When CaPtGa₃ (Cmcm, No. 63) is calculated with r2SCAN, the Drude plasma frequency is 4.23 eV, the Fermi-surface rms average of vF is 7.30 ×10⁵ m/s, the resistivity–mean free path product (ρλ) is 21.0 ×10⁻¹⁶ Ω m², the lowest Drude plasma frequency is 3.86 eV, the maximum plasma frequency is 4.44 eV and the resistivity–mean free path product along the best axis is 19.3 ×10⁻¹⁶ Ω m². When Sc2RuMg (P4/mmm) (at 1.5 GPa) is calculated with AM05, the min. optical phonon freq. at Γ (imag. as negative) is 141.0 cm^-1. We ran r²SCAN+SOC on ordered Ga₀.₂₅Al₀.₇₅N (Cm, No. 8) and found that its valence-band spin splitting Δv is 3 meV, its k-linear spin-splitting coefficient of the valence band is 0.06 eV Å and its spin-splitting energy ΔE (CB) is 0.00 meV. We ran r2SCAN on Ba5Pd2AlO11 (Pnma) and found that its electronic DOS at the Fermi energy is 0.37 per eV per atom. We ran HSE06+BSE on HgGaN₃O₆ (R3, No. 146) and found that its electron–hole binding energy of the lowest direct excitonic state is 1.439 eV. When a Sr vacancy defect in strontium nitrate (Sr(NO₃)₂) (Pa-3, No. 205) (at the chemical potentials of the host's decomposition phases) is calculated with r²SCAN with HSE06 band edges, the ΔHf (EF = E_VBM + Eg/2) is 4.61 eV. When Mg₂Y₂LuIn (P-3m1, No. 164) is calculated with PBEsol, the min. optical phonon freq. at Γ (imag. as negative) is 75.47 cm^-1. When Cs2MnI4 (P21/m) is calculated with r²SCAN+U+rVV10, the minimum manganese–iodine bond distance d_min is 2.69 angstrom and the minimum cesium–iodine bond distance d_min is 3.78 angstrom. We ran r²SCAN+rVV10 on Ag3VSe2S2 (Cmm2) (at 300 K) and found that its κ_lat (a axis) is 1.0 W/mK, its lattice thermal conductivity along the b axis is 1.1 W/mK and its κ_lat (c axis) is 1.1 W/mK. We ran HSE06 on Si incorporated on the Sb sublattice in weberite calcium pyroantimonate (Wyck. 4d, x/a = 0.25, y/b = 0.25, z/c = 0.75) (remark: further charges may be stable) and found that its donor level (0/+1) above Ev is 0.49 eV, its donor level (0/+1) below Ec is 3.29 eV, its acceptor level (−1/0) above Ev is 1.02 eV and its acceptor level (−1/0) below Ec is 2.76 eV. When Zr5TiIr6 (C2/m) is calculated with r2SCAN, the Drude plasma frequency is 3.52 eV, the Fermi-surface rms average of vF is 5.14 ×10⁵ m/s, the resistivity–mean free path product (ρλ) is 21.3 ×10⁻¹⁶ Ω m², the lowest Drude plasma frequency is 2.39 eV, the maximum plasma frequency is 4.03 eV and the resistivity–mean free path product along the best axis is 16.1 ×10⁻¹⁶ Ω m². When Ti4Nb2C3S3 (C2/c) is calculated with r2SCAN, the C46 is -0.1 GPa. We ran HSE06+SOC on hole carriers in cubic cesium lithium molybdate and found that its thermopower at 600 K for a doping level of 1e+18 cm⁻³ is 859 μV/K, its thermopower at 600 K for a doping level of 1e+19 cm⁻³ is 661 μV/K, its thermopower at 600 K for a doping level of 1e+20 cm⁻³ is 462 μV/K and its thermopower at 600 K for a doping level of 1e+21 cm⁻³ is 263 μV/K. We ran r²SCAN+rVV10 on C₃H₇ClOSn (P2₁/c, No. 14) and found that its electron effective mass me* along the c direction is 0.84 m₀ and its me* along b is 1.2 m₀. We ran r²SCAN with HSE06 band edges on Cu incorporated on the Li sublattice in β-lithium phosphate (2a (0, 0.16, 0)) (remark: further charges may be stable) and found that its emission FWHM at 300 K for electron capture in charge state +1 is 0.74 eV. We ran PET-OMat-S (machine-learned potential) on LaCr₁₂ (I4/mmm, No. 139) and found that its ΔEf is 0.26 eV per atom. We ran r²SCAN+rVV10 on AgCd₂GaSe₄ (I-42m, No. 121) (temp. 300 K) and found that its frequency at 50% cumulative lattice thermal conductivity for 100 nm grains is 31 cm^-1 and its frequency at 90% cumulative lattice thermal conductivity for 100 nm grains is 89 cm^-1. We ran vdW-DF2 on Zr₄TiNb₃Ge₄ (I-42m, No. 121) and found that its ΔEf is -0.51 eV per atom. When GdAu₂Zn₃ (P6/mmm, No. 191) is calculated with r2SCAN, the saturation magnetization is 0.79 T and the spin polarization at EF is -22 %. When Ca₂Ir₃AgSn₄ (P-4m2, No. 115) is calculated with r2SCAN, the average Bader volume per Ca atom is 14.7 Å3, the average Bader volume per Ir atom is 28.2 Å3, the average Bader volume per Ag atom is 21.0 Å3 and the average Bader volume per Sn atom is 21.4 Å3. We ran r²SCAN+rVV10 on C₇H₈Cl₂Pt (C2/c, No. 15) and found that its ΔEf is -0.10 eV per atom. When CsGdMnSe3 (Cmcm) (at 600 K) is calculated with r²SCAN+rVV10, the lattice contribution to the thermal conductivity along a within one grain of size 100 nm is 0.97 W/mK, the lattice thermal conductivity along the b axis within a single 100 nm grain is 0.28 W/mK and the single-grain lattice thermal conductivity κl (c axis, 100 nm grain) is 0.64 W/mK. We ran PBEsol on Mg₂InN (R-3m, No. 166) and found that its min. optical phonon freq. at Γ (imag. as negative) is 44.71 cm^-1. When Zn2SiO4-III (Pnma) (+0.5% biaxial strain in the (010) plane) is calculated with PBEsol, the V/N is 12.5 Å^3/atom. In the lab, unstrained Zn2SiO4 (R-3) shows a volume of 12.52 Å³/atom (diffraction). We ran r2SCAN on La₂Ir₃Si (R-3m, No. 166) and found that its minimum iridium–silicon bond distance d_min is 2.59 angstrom and its minimum lanthanum–iridium bond distance d_min is 2.97 angstrom. We ran r²SCAN+U and HSE06 on Y₃CoO₆ (Cmc2₁, No. 36) and found that its C11 is 249 GPa, its C12 is 75.0 GPa, its C13 is 91.8 GPa, its C22 is 234 GPa, its C23 is 85.3 GPa and its C33 is 313 GPa. We ran r²SCAN+D3(BJ) on silicon diselenide (SiSe₂) (Ibam, No. 72) (remark: doubtful: it relaxed to a cell whose proportions differ from the given one's by over 8%) and found that its V/N is 28.0 Å^3/atom. Experimentally, it has a volume of 28.25 Å³/atom (diffraction). We ran r²SCAN with HSE06 band edges on an O vacancy defect in CaAg₂O₄ (I4₁/a, No. 88) (at the chemical potentials of the host's decomposition phases) and found that its ΔHf (EF = E_VBM + Eg/2) is 1.16 eV. We ran r2SCAN on a-FeCoB (atomic ratio Fe:Co:B = 85:5:10) (remark: a learned potential made the glass; this method failed its lab check) and found that its phonon thermal conductivity at 300 K is 0.97 W/mK. We ran r2SCAN on Nb₂CrSi₆ (C222, No. 21) and found that its logarithmic volume derivative of the magnetic moment is 4.27 and its hydrostatic bulk modulus is 169 GPa. When ordered Al₀.₂₅Ga₀.₇₅P (P3m1, No. 156) (shear strain of +5.4% between the [0001] and [1-100] directions) is calculated with GFN1-xTB (tight binding), the min. optical phonon freq. at Γ (imag. as negative) is 56.89 cm^-1. We ran HSE06+SOC on hole carriers in β-barium orthotitanate and found that its peak τ-scaled power factor σS²/τ at 300 K is 5.5 ×10¹⁰ W/(m K² s), its peak τ-scaled power factor σS²/τ at 600 K is 8.3 ×10¹⁰ W/(m K² s) and its peak τ-scaled power factor σS²/τ at 900 K is 9.1 ×10¹⁰ W/(m K² s).